| compound | space group | system | experiment | functional | result |
|---|---|---|---|---|---|
| SrLuCuSe3 | Cmcm, No. 63 | - | - | DFT (r2SCAN) | formation energy -1.8 eV per atom |
| zirconium silicon telluride | P-3m1, No. 164 | - | ZrSiTe (P4/nmm): volume = 21.58 Å³/atom (diffraction) | rev-vdW-DF2 | volume per atom 23 Å³/atom |
| Li-O defect in Al20Ga16N36 | - | - | - | HSE06 with charge correction, and PBE+U band edges corrected to HSE06 | defect level above the VBM 1.130 eV |
| calcium nickel nitride | P4_2/mmc, No. 131 | - | - | DFT (r2SCAN) | lowest zone-centre optical mode frequency 120 cm⁻¹ |
| berndtite (tin(IV) sulfide) | P-3m1, No. 164 | at a pressure of 3 GPa | - | PBE+D3(BJ) | Hill shear modulus 31.44 GPa; Hill-averaged Young's modulus 80.17 GPa; C11 147.5 GPa; C12 45.27 GPa; C13 34.29 GPa |
| TiSb2 | I4/mcm | +1.5% biaxial strain in the (001) plane | unstrained TiSb2 (I4/mcm): volume = 21.51 Å³/atom (293 K, diffraction) | rev-vdW-DF2 | volume per atom 22 Å³/atom |
| Zr3Fe4Ge4 | Immm | - | - | DFT (r2SCAN) | maximum local moment m_max 2.43 μB; spontaneous magnetization 0.00 T; unsigned degree of spin polarisation at EF 0.0 %; energy of the lowest non-ferromagnetic order relative to the ferromagnetic state -8 meV per magnetic atom |
| fluorite-type LaH2 | Fm-3m | at 2.5 GPa | LaH2 (Fm-3m) at ambient pressure: volume = 15.09 Å³/atom (diffraction) | DFT (LDA) | volume per atom 14 Å³/atom |